## PbCl₂ (lead chloride), 2D slab, bilayer, parallel stacking, Cl above subsurface Cl
rev-vdW-DF2 results
binding energy per unit area between the two layers: 0.161 J/m²

## SnZn3O4 (Cm)
DFT-LDA results
electron band mass: 0.61 mₑ

## K₃Si₃B₂O₁₀Cl (P2₁2₁2)
HSE06 hybrid DFT results
calculated energy gap: 6.88 eV

## B4 magnesium selenide, external pressure of 4.5 GPa
PET-OMat-S (machine-learned potential) results
V/N: 24.8 Å³/atom

## LiMgSb (P4/nmm)
r2SCAN meta-GGA results
calculated smallest valence-to-conduction band separation at the same k-point: 1.39 eV

## GaAl₃Sb₄(112̄0) surface (R3m), slab thickness = 11.0 Å
DFT-LDA results
valence band maximum below the vacuum level: 4.82 eV

## VN (vanadium nitride) (P6̄2m)
vdW-DF-cx results
N(E) within ~0.2 eV of EF: 0.281 states/eV per atom

## IrBr₃ (iridium(III) bromide) (C2/m), 2D slab, layer count 1
SevenNet-0+D3(BJ) (machine-learned potential) results
cleavage energy: 0.29 J/m²

## LiH (Fm-3m)
DFT (PBEsol) results
arithmetic mean of the Voigt and Reuss shear moduli: 45.11 GPa
aggregate Young's modulus Y (VRH): 96.68 GPa
elastic stiffness c11: 91.73 GPa
elastic stiffness c12: 10.57 GPa
elastic stiffness c44: 48.41 GPa
highest phonon frequency at q = 0 for the cell used in the calculation: 1028 cm-1
measured: shear modulus = 36.5 GPa (polycrystal, 298 K, 7Li isotope, Voigt average of single-crystal constants, ultrasound), Young's modulus = 77.6 GPa (powder, ultrasonic pulse-echo), C11 = 66.33 GPa (single crystal, 298 K, natural Li isotopes, adiabatic), C12 = 14.93 GPa (B1, single crystal, 298 K), C44 = 42.4 GPa (single crystal, ultrasonic sound velocity)

## ScOCl (scandium oxychloride) (Pmmn)
r²SCAN+D4 results
mh* along the lightest direction: 1.44 mₑ
effective hole mass mh* along the direction of largest mass: 8.40 mₑ
energy separation between the highest and second-highest valence bands at the VBM k-point: 0.12 eV
in-plane m*e,max/m*e,min: 3.8
conduction-band effective mass in the lightest intralayer direction: 0.86 mₑ

## Zn₂SeTe (P4̄m2), ε_[001] = +3%, uniaxial
r²SCAN+rVV10 results
mh* (harmonic average over directions): 0.240 mₑ

## YBO3 (Cm)
r2SCAN meta-GGA results
calculated smallest valence-to-conduction band separation at the same k-point: 6.03 eV

## AlH₃ (aluminum hydride) (R3̄c), external pressure of 1.5 GPa
GW (G₀W₀@PBE) results
calculated energy gap: 4.64 eV
measured: AlH3 (R-3c) at ambient pressure: optical gap = 3.72 eV (powder, UV-vis diffuse reflectance absorption edge)

## VWCP (R3m)
DFT (PBEsol) results
Debye temperature derived from elastic moduli: 494.4 K

## hexagonal graphite (carbon), 2D slab, 3-layer slab
rev-vdW-DF2 results
cleavage energy: 0.39 J/m²

## 4H-ZnS (P63mc), +3% shear strain between [11-20] and [1-100]
HSE06@PBE results
calculated direct band gap: 3.379 eV
measured: unstrained ZnS (4H, P63mc): band gap = 3.85 eV

## KHfTiN₃ (Cmcm)
HSE06 hybrid DFT results
E_form: -1.37 eV atom⁻¹

## monoclinic niobium ditelluride (C2/m)
r²SCAN+rVV10 results
V/N: 26.6 Å³/atom
measured: volume = 26.20 Å³/atom (diffraction)

## CaS (calcium sulfide) (Fm3̄m), constrained to the SrS lattice
DFT (PBE) results
mh* (harmonic average over directions): 0.551 mₑ

## GaGeO2(PO4) (P1)
r2SCAN meta-GGA results
Eg^dir (r2SCAN starting bands): 4.78 eV

## Lu (P63/mmc), at 1.5 GPa
PET-OMAD-S (machine-learned potential) results
arithmetic mean of the Voigt and Reuss shear moduli: 28.26 GPa
aggregate Young's modulus Y (VRH): 71.98 GPa
elastic stiffness c11: 95.72 GPa
elastic stiffness c12: 36.73 GPa
elastic stiffness c13: 26.49 GPa
elastic stiffness c33: 105.8 GPa
measured: Lu (P63/mmc) at ambient pressure: shear modulus = 27 GPa (polycrystal, 298 K), Young's modulus = 68.5 GPa (single crystal, Hill average of measured single-crystal constants), C13 = 28 GPa (single crystal); Lu (hcp, P63/mmc) at ambient pressure: C11 = 86.23 GPa (single crystal, 300 K, adiabatic), C12 = 32 GPa (single crystal, 300 K, adiabatic), C33 = 82.47 GPa (single crystal, 147.4 K)

## Li2CoSnS4 (Pc)
r2SCAN meta-GGA results
E_form: -0.92 eV atom⁻¹

## K₂PtBr₄ (potassium tetrabromoplatinate(II)) (P4/mmm)
r2SCAN meta-GGA results
ρ_calc: 4.13 g/cm³
energy above the convex hull of competing phases: 12 meV atom⁻¹
crystal binding energy relative to isolated atoms: 3.12 eV atom⁻¹

## rhombohedral LaAlO3 (R-3c)
PET-OMat-S (machine-learned potential) results
V/N: 11.1 Å³/atom
measured: volume = 10.85 Å³/atom (diffraction)